Computed values

* CsEuZnS3 [Cmcm]: r2SCAN+rVV10 dNN(Zn–S) 2.31 angstrom, dNN(Eu–S) 2.79 angstrom, dNN(Cs–S) 3.50 angstrom
* La2Co2Zn [C2/c]: r2SCAN meta-GGA nearest-neighbour spacing d(Co–Co) 2.42 angstrom, dNN(Co–Zn) 2.59 angstrom, dNN(La–Co) 2.73 angstrom
* Ca₃CuAl₃Si₂ [P-62m, #189]: HSEsol+SOC theoretical bandgap 0.00 eV
* Sr₂Pt₄CuAs₃ [P-4m2, #115]: r2SCAN meta-GGA Re(ε) at 633 nm 1.4, imaginary permittivity ε″ at 633 nm 16
* TiGeO₂ [P2/m, #10]: r2SCAN+U average volume per atom 14.5 Å³/atom
* Cu3CdO4 [Pm-3n], temperature: 300, mass of: Cd, mass: 40.1: Boltzmann equation in r2SCAN+U, with Cd's mass set to 40.1 mean relative phonon linewidth at 300 K (BTE, r2SCAN+U, one element's mass changed) 2.70 %, interband tunnelling share of the lattice thermal conductivity at 300 K (Boltzmann equation, r²SCAN+U, modified mass for one element) 9.00 %, ratio of four-phonon to total scattering for heat-transporting modes at T = 300 K in an r2SCAN+U BTE calculation with the mass of one atomic species altered 7.0 %, κ-weighted median phonon MFP at 300 K with mass substitution on one element (Boltzmann transport, r2SCAN with Hubbard U) 33.0 nm
* LaScGe [P4/nmm]: r2SCAN meta-GGA lightness in the CIE L*a*b* color space 75, CIELAB a* -3, b* value 1, CIELAB chroma 3
* Rb₄CuSi₂O₇ [P-1, #2], 300 K: r2SCAN meta-GGA phonon frequency at 50% of cumulative κ_lat (grain size 100 nm) 69 cm-1, phonon frequency at 90% of cumulative κ_lat (grain size 100 nm) 463 cm-1
* KGe3TaO9 [P-6c2]: r2SCAN meta-GGA in-plane (ab) hole effective mass 12 m_e, effective hole mass along the crystallographic c axis 1.5 m_e
* hexagonal Ga₂S₃: HSE06 hybrid DFT theoretical smallest direct band-gap energy Eg,dir 2.93 eV, theoretical band gap with SOC 2.93 eV [experimental value: Ga2S3 (Cc): band gap = 2.8 eV, band gap = 3.2 eV]
* NiPt₃Al [Cmcm, #63]: r2SCAN meta-GGA average volume per atom 13.9 Å³/atom
* Pb5Ga2Cl12 [C2/m]: r2SCAN+rVV10 Ga-site Vzz -2.67 ×10²¹ V/m², gallium electric field gradient (EFG) asymmetry parameter 0.33, magnitude of CQ(Ga) 11.0 MHz, highest Ga NQR frequency 5.61 MHz
* GeSe₂O₈ [C2/m, #12]: r2SCAN+D3(BJ) average volume per atom 13.8 Å³/atom
* SrLa₂Ag₂ [P4/mbm, #127]: r2SCAN meta-GGA mean Bader charge on strontium atoms 0.91 e, mean Bader charge on lanthanum atoms 1.10 e, mean Bader charge on silver atoms -1.55 e
* ZrVF6 [Fm-3m]: r2SCAN+U vibrational contribution to the free energy at 50 K 50 meV/atom, vibrational contribution to the free energy at 100 K 48 meV/atom, vibrational contribution to the free energy at 200 K 34 meV/atom, vibrational contribution to the free energy at 298 K 11 meV/atom, vibrational contribution to the free energy at 600 K -97 meV/atom, vibrational contribution to the free energy at 1000 K -299 meV/atom
* LiHfCu₄ [F-43m, #216]: r2SCAN meta-GGA K0 127 GPa
* HgZn₃Se₄ [P3m1, #156], Li replacing Hg (Li_Hg), on 1 of 4 sublattice sites: r2SCAN+D4 substitution energy -1.48 eV
* Mg2Cr3VS8 [R-3m]: r2SCAN meta-GGA mass-specific isochoric heat capacity at 298 K 0.597 J/(g K)
* V₄WAl [Cmmm, #65]: r2SCAN meta-GGA total magnetic moment per atom 0.00 Bohr magnetons per atom
* Sr₂MgCrN₄ [Pmmn, #59], conduction electrons: r2SCAN + SOC (remark: The undoped crystal's own electrons and holes change the coefficient by 10 μV/K or more up to 10¹⁸ per cm³ at 900 K, and the second set's often at heavier doping and lower temperature too. Those values hang on the gap, and on giving electrons and holes the same relaxation time. r2SCAN usually makes a gap too narrow. HSE06 gives these bands a gap of 1.97 eV) thermoelectric power at 900 K and a carrier density of 1e+18 cm⁻³ -647 μV K⁻¹, thermoelectric power at 900 K and a carrier density of 1e+19 cm⁻³ -499 μV K⁻¹, thermoelectric power at 900 K and a carrier density of 1e+20 cm⁻³ -302 μV K⁻¹, thermoelectric power at 900 K and a carrier density of 1e+21 cm⁻³ -114 μV K⁻¹
* BiMgF₅ [Immm, #71]: r2SCAN shifted to the HSE06 gap + SOC direct optical absorption onset E_onset at 1 μm⁻¹ 4.88 eV, theoretical blueshift of the absorption onset from the bandgap 0.55 eV, direct optical absorption onset E_onset at 10 μm⁻¹ 5.45 eV, α at 589 nm (direct transitions only) 0.00 per μm, ideal PCE at 0.5 μm absorber thickness (direct transitions only) 0.0 %
* beta-Hf₂O(PO₄)₂: r2SCAN meta-GGA average Bader volume of Hf 9.8 Å^3, average Bader volume of P 2.8 Å^3, average Bader volume of O 15.6 Å^3
* Ba(N₃)Cl [P2₁/m, #11], conduction electrons: r2SCAN + SOC peak τ-scaled power factor σS²/τ at 300 K 4.8 ×10¹⁰ W/(m K² s), peak τ-scaled power factor σS²/τ at 600 K 12 ×10¹⁰ W/(m K² s), peak τ-scaled power factor σS²/τ at 900 K 19 ×10¹⁰ W/(m K² s)
* CoInO₄ [P2₁/c, #14]: r2SCAN meta-GGA minimum optical phonon frequency ω_min at the Γ point (imaginary modes negative) 93.40 cm-1
* Nb₂O₅ [P1, #1], F replacing O (F_O), crystallographic site 1a located at 0.86, 0.31, 0.41: r2SCAN with HSE06 band edges (remark: further charges may be stable) E(1+/0) - E_VBM 2.59 eV
* Sr₂AuSb [Fm-3m, #225]: HSE06 hybrid DFT theoretical smallest direct band-gap energy Eg,dir 0.99 eV, theoretical band gap with SOC 0.71 eV, theoretical minimum vertical band gap in the presence of SOC 0.71 eV
* amorphous As26Si23Te51: r2SCAN+rVV10 (remark: a learned potential made the glass) dens. 4.65 g/cm^3
* Zr₂Pt₂GaSb [I-42d, #122], Sn replacing Sb (Sn_Sb): HSE06 hybrid DFT E(0/1-) - E_VBM 0.04 eV, E_CBM - E(0/1-) 1.36 eV
* La₃Cu₂Sn₄ [C2/m, #12]: HSE06 hybrid DFT average volume per atom 26.6 Å³/atom
* Bi2O2Se [I4/mmm]: vdW-DF2 ΔEf -1.05 eV atom⁻¹ [experimental value: formation enthalpy = -438 kJ/mol (at 298 K, from decomposition pressures)]
* TiFeRuSi [F-43m, #216], In replacing Si (In_Si), at the chemical potential limit most favorable to the defect: r2SCAN with HSE06 band edges formation energy at the VBM for charge state 0 1.77 eV, formation energy at the VBM for charge state -1 1.78 eV
* Cs₂AsCl₅ [I4mm, #107], lattice parameters set to Fr₂AsCl₅ values: TASK theoretical lowest direct band-gap energy E_dir 4.358 eV